Computed values

Within r2SCAN, Nb2Ru3Ga (space group P4/mmm) is found to have a compression modulus of 240 GPa.
Rh5Si3 (space group Pbam) was studied in PBEsol, where its compression modulus equals 228 GPa.
NiCuTe (space group F-43m) was studied in PBEsol, where its compression modulus equals 120 GPa.
Within r2SCAN, Sr2Se3 (space group P-1) is found to have a compression modulus of 42 GPa.
HfMn2 (space group P63/mmc) was studied in r2SCAN, where its compression modulus equals 93 GPa.
Within r2SCAN+U, Zn2Mn2Nb2O9 (space group P-3c1) is found to have a compression modulus of 150 GPa.
Sr3SiCl2 (space group Immm) was studied in PBEsol, where its compression modulus equals 25 GPa.
Within HSE06, NbMo (space group Fd-3m) is found to have a compression modulus of 237 GPa.
half-Heusler DyNiBi was studied in r2SCAN, where its compression modulus equals 90 GPa.
Within PBEsol, SrCoS2O8 (space group C2/m) is found to have a compression modulus of 58 GPa.
Experimentally, NaSi (C2/c) has a bulk modulus of 24 GPa (powder, Murnaghan equation of state). Within r2SCAN, sodium monosilicide (space group C2/c) is found to have a compression modulus of 21 GPa.
Within r2SCAN, TiFeIr6 (space group P4/mmm) is found to have a compression modulus of 315 GPa.
Within PBEsol, CuGaSeS (space group Cc) is found to have a compression modulus of 78 GPa.
Within PBEsol, Fe5Ga (space group Cmmm) is found to have a compression modulus of 183 GPa.
Ag4In (space group C2/m) was studied in PET-MAD-S 1.6 (machine-learned potential) (remark: doubtful), where its compression modulus equals 77 GPa.
double perovskite Ba2YBiO6 was studied in r2SCAN, where its compression modulus equals 128 GPa.
Within r2SCAN, La3NiFeS7 (space group P63) is found to have a compression modulus of 55 GPa.
Within r2SCAN, FeCo8 (space group I4/mmm) is found to have a compression modulus of 205 GPa.
Within r2SCAN, MgZrNi4 (space group F-43m) is found to have a compression modulus of 167 GPa.
Within r2SCAN, Sc2NpO6 (space group P42/mnm) is found to have a compression modulus of 169 GPa.
Within r2SCAN+rVV10, CuHgInTe3 (space group I-42d) is found to have a compression modulus of 49 GPa.
Within r2SCAN, MnCo3Al2 (space group P4/mmm) is found to have a compression modulus of 184 GPa.
Within r2SCAN+rVV10, C4H4MnN8O2 (space group P21/c) is found to have a compression modulus of 26 GPa.
C14H26Mo2N3NaO17 (space group P1) was studied in r2SCAN+U+rVV10, where its compression modulus equals 20 GPa.